Crystal; Symmetry; Case; Theory; Remark; Result; measured
CeTe4Br6; C2/m; -; r2SCAN+rVV10; -; energy of formation -0.87 eV per atom; -
orthorhombic BaSrMnSe₃; Pnma; -; r2SCAN+rVV10; -; "nearest neighbours (Mn–Se) 2.51 Å; nearest neighbours (Sr–Se) 3.06 Å; nearest neighbours (Ba–Se) 3.28 Å"; -
TaV2MoO6; R3; at 2.5 GPa; HSE06; doubtful; net moment 0.30 μB per atom; -
monoclinic C₃HClTe₃; P2₁/c; -; LDA; -; hole mass (harmonic mean over directions) 1.248 m_e; -
orthorhombic CaAuIn₂; Cmcm; -; r2SCAN; -; "width of hyperbolic range 0.00 eV; mean interband ε2 from 800 to 2500 nm 31"; -
tetragonal FePd₃Ni₄; I4/mmm; -; PBEsol+SOC; -; "density of states within about 0.2 eV of the Fermi level 1.014 states/eV per atom; largest spin moment on one atom 2.966 μB; largest orbital moment on one atom, in size 0.052 μB"; -
triclinic Er₂CuGe₄O₁₂; P1̄; -; HSE06; 4f moments left out; sizes of the largest moments within atomic spheres (Cu) 0.77 μB; -
tetragonal RbSnTe₂; I4/mcm; -; r2SCAN; -; "shear modulus 10 GPa; Young's modulus 24 GPa"; -
rhombohedral H₆NiO₃F₃; R3m; -; vdW-DF-C09; -; "density of states within about 0.4 eV of the Fermi level 0.197 states/eV per atom; spin polarisation near the Fermi level 97.66 %; largest spin moment on one atom 0.782 μB"; -
Al₃Ni–a-Al₂O₃ interface; -; -; r2SCAN; "a learned potential made the glass; this method failed a lab check: effective work function on HfO₂"; effective work function 3.67 eV; -
tetragonal Pb₂ZrTiO₆(110) [perovskite (100)] with a hexagonal WN(101̄2) overlayer; -; -; r2SCAN+rVV10 with HSE06 band edges; this method failed a lab check: a barrier's change between two metals on one substrate; hole barrier 2.86 eV; -
monoclinic Rb₃KAg₂P₂; Pm; Hg replacing Ag (HgAg), sublattice concentration 1/8; HSE06; -; "calculated widest gap near the Fermi level 1.517 eV; calculated gap between filled and empty levels 0.000 eV"; -
trigonal SrZn₂F₆; P3̄1m; -; Boltzmann equation in r2SCAN; -; "share of the lattice thermal conductivity that is tunnelling between modes at 300 K by the Boltzmann equation in r2SCAN 12.00 %; ratio of the best direction's lattice thermal conductivity to the worst's at 300 K by the Boltzmann equation in r2SCAN 1.30; lattice thermal conductivity in its worst direction at 300 K by the Boltzmann equation in r2SCAN 2.78 W/(m K); mean width of the phonons, as a share of their frequency, at 300 K by the Boltzmann equation in r2SCAN 4.30 %; mean lattice thermal conductivity in r2SCAN at 300 K 3.3 W/(m K)"; -
rhombohedral Na₃AgNp₃S₈; R3̄m; -; r2SCAN; -; "hole mass (in the ab plane) 0.93 m_e; hole mass (along c) 2.2 m_e"; -
tetragonal V₄WIr₅; P4/mmm; -; rMS-RPBEl; -; calculated band gap 0.00 eV; -
monoclinic K₃BP₂; C2/c; -; r2SCAN+rVV10; -; "shear modulus 9.6 GPa; Young's modulus 25.2 GPa; Poisson ratio 0.31; density 1.86 g/cm³; hydrostatic bulk modulus 21.7 GPa; universal anisotropy index 1.7"; K3BP2 (monoclinic): density = 1.802 g/cm³ (single crystal, X-ray density)
monoclinic Ba₃Ca₂Ge₂N₆; C2/m; -; r2SCAN; -; "density 5.12 g/cm³; energy above competing phases 30 meV/atom; cohesive energy 4.40 eV/atom"; -
S; C2/c; at 3 GPa; TPSS; -; calculated band gap 1.55 eV; S (Fddd) at ambient pressure: band gap = 2.65 eV (298 K)
rhombohedral La₂Ni₃Ir; R3̄m; -; r2SCAN; -; resistivity times mean free path along worst axis 14.8 ×10⁻¹⁶ Ω m²; -
hexagonal Mn₅Ge₃; P6₃/mcm; -2.4% equibiaxial strain in (0001); PBEsol; -; "density of states within about 0.4 eV of the Fermi level 0.890 states/eV per atom; spin polarisation near the Fermi level -4.86 %; largest spin moment on one atom 2.722 μB; energy relative to the unstrained cell 20.17 meV/atom; mean in-plane stress, positive in tension -10.11 GPa"; unstrained Mn5Ge3 (hexagonal D8_8 (Mn5Si3 type), P63/mcm): ordered moment = 2.82 μB (single crystal, for Mn, 2 K, isothermal dc magnetization)
tetragonal BaZnSn₃; I4mm; -; r2SCAN; -; mean interband ε2 from 800 to 2500 nm 16; -
Ga(010) on HfO2(110) (polar orthorhombic hafnia structure); -; -; r2SCAN+rVV10 with HSE06 band edges; -; electron barrier 2.21 eV; -
monoclinic BiSe₂; C2/m; P replacing Se (PSe), atomic position 4i: 0.42, 0, 0.04; r2SCAN+rVV10 with HSE06 band edges; further charges may be stable; "transition level above valence band (+3/-1) 0.47 eV; transition level below conduction band (+3/-1) 0.32 eV"; -
hexagonal Ta₇Fe₃B₈; P6/mmm; -; r2SCAN; -; net moment 0.11 μB per atom; -
tetragonal Pt₇ZnGe₂(116) surface; I4/mmm; slab: large; RPBE; -; "adsorption energy of H by RPBE -0.48 eV; adsorption energy of OOH by RPBE 3.71 eV; adsorption energy of H less that of OOH by RPBE -4.18 eV"; -
Y2Al3Sn; Pmm2; -; r2SCAN; -; "wavelength (dip in reflectance) 440 nm; reflectance (dip in reflectance) 49 %"; -
orthorhombic YbRuS₃; Pnma; -; PBEsol; doubtful: the cells may be in different spin or electronic states, so their differences needn't come from the stated change; density of states within about 0.4 eV of the Fermi level 2.214 states/eV per atom; -
orthorhombic Ti₆MoAl₅; Cmmm; -; r2SCAN; -; "mean Bader charge (Ti) 0.89 e; mean Bader charge (Mo) -1.34 e; mean Bader charge (Al) -0.80 e"; -
orthorhombic MnFe₃Al₂; Cmmm; -; rVV10; -; net moment 0.27 μB per atom; -
tetragonal FeAu₈; I4/mmm; -; MACE-MPA-0 (machine-learned potential); -; "elastic constant C44 34.80 GPa; Poisson's ratio (Hill average) 0.421; longitudinal speed of sound in a polycrystal 3.066 km/s; transverse speed of sound in a polycrystal 1.134 km/s; elastic Debye temperature 147.5 K"; -
rhombohedral YNi₂SbO₆; R3; evaluated at temperature T = 600 K; r2SCAN+U; -; "cubic forces at classical thermal displacements percent of harmonic 20; four phonon percent of heat carrying phonons scattering 6; tunnelling percent of conductivity 11"; -
triclinic MgGaAlTe₂Se₂; P1; electrons; HSE06+SOC; -; "Seebeck coefficient at 600 K (doping 1e+18 per cm³) -539 μV/K; Seebeck coefficient at 600 K (doping 1e+19 per cm³) -344 μV/K; Seebeck coefficient at 600 K (doping 1e+20 per cm³) -174 μV/K; Seebeck coefficient at 600 K (doping 1e+21 per cm³) -65 μV/K"; -